LDA run on HgCoS2 (R-3m) (remark: without LO-TO splitting) finished: top zone-centre optical mode = 407 cm-1
HSE03 run on CsCl-type RhIn (Pm-3m), -3% biaxial strain in the (001) plane (remark: without LO-TO splitting) finished: top zone-centre optical mode = 184 cm-1
r²SCAN run on SrCa5O6 (C2/m) (remark: without LO-TO splitting) finished: top zone-centre optical mode = 479 cm-1
r2SCAN+rVV10 run on C₁₂H₈MnN₂O₄ (C2/c) (remark: without LO-TO splitting) finished: top zone-centre optical mode = 3251 cm-1
r2SCAN+rVV10 run on Ge₂Te₂Se (Cmc2₁) (remark: has imaginary modes; without LO-TO splitting) finished: top zone-centre optical mode = 193 cm-1
r²SCAN run on monoclinic nickel(II) tungstate, +1.5% (010) biaxial strain (remark: not the ground state; without LO-TO splitting) finished: top zone-centre optical mode = 864 cm-1 [expt.: unstrained NiWO4 (wolframite, monoclinic, P2/c): highest zone-centre phonon 891 cm⁻¹ (powder, Raman)]
PET-MAD-S 1.6 (machine-learned potential) run on WMo₄Si₃ (I4/mcm) (remark: without LO-TO splitting) finished: top zone-centre optical mode = 446 cm-1
PET-OMat-S (machine-learned potential) run on VCoSi (F-43m), +0.8% biaxial strain in the (001) plane (remark: without LO-TO splitting) finished: top zone-centre optical mode = 358 cm-1